crystal; symmetry; case; expt.; theory; remark; result
chalcopyrite MgSiAs₂; -; -; optical gap 1.83 eV (at an unstated temperature); HSE06; -; "theoretical largest Eg near the Fermi energy 1.817 eV; theoretical highest occupied to lowest unoccupied eigenvalue gap 1.817 eV"
V₈Cr₂Mn; C2/m, #12; -; -; r²SCAN; -; "mean Bader atomic volume of vanadium 11.9 Å3; mean Bader atomic volume of chromium 14.0 Å3; mean Bader atomic volume of manganese 15.4 Å3"
HgTeO₃; P-1, #2; hole transport; -; HSE06+SOC; -; "Seebeck coefficient at room temperature and a carrier concentration of 1e+18 cm⁻³ 606 μV K⁻¹; Seebeck coefficient at room temperature and a carrier concentration of 1e+19 cm⁻³ 409 μV K⁻¹; Seebeck coefficient at room temperature and a carrier concentration of 1e+20 cm⁻³ 218 μV K⁻¹; Seebeck coefficient at room temperature and a carrier concentration of 1e+21 cm⁻³ 71 μV K⁻¹"
P63/mmc Ru(10-10) on R-3m KBiS2(10-14); -; -; -; r²SCAN+rVV10; this method failed a lab check: work of separation; ideal work of separation 2.34 J/m2
NiPd₁₂Pt₃; P4/mmm, #123; -; -; r²SCAN; -; "mean Bader atomic volume of nickel 11.2 Å3; mean Bader atomic volume of palladium 14.6 Å3; mean Bader atomic volume of platinum 16.9 Å3"
MnPdPtAl; F-43m; -; -; r²SCAN; -; "elastic shear modulus 32.1 GPa; tensile modulus 90.6 GPa; Poisson's ratio 0.41; ρ 10.9 g/cm3; bulk modulus 173 GPa; universal elastic anisotropy (AU) 25"
Tl3CrNp2S6; C2/m; -; -; r²SCAN shifted to the HSE06 gap; -; "theoretical onset–gap separation (E_onset − E_gap) 0.13 eV; direct absorption onset at α = 10 μm⁻¹ 1.08 eV; direct contribution to the absorption coefficient at 589 nm 9.9 per μm; photovoltaic efficiency limit of a 0.5 μm film from direct optical transitions 26.2 %"
C₁₀H₁₀BrNO₃S; P-1, #2; -; -; r²SCAN+rVV10; -; "principal EFG component Vzz at the N site -10.7 ×10²¹ V/m²; ηQ(N) 0.14; magnitude of the N quadrupole coupling constant 5.29 MHz; N NQR frequency ν_NQR (highest line) 4.15 MHz; principal EFG component Vzz at the S site 5.16 ×10²¹ V/m²; ηQ(S) 0.11"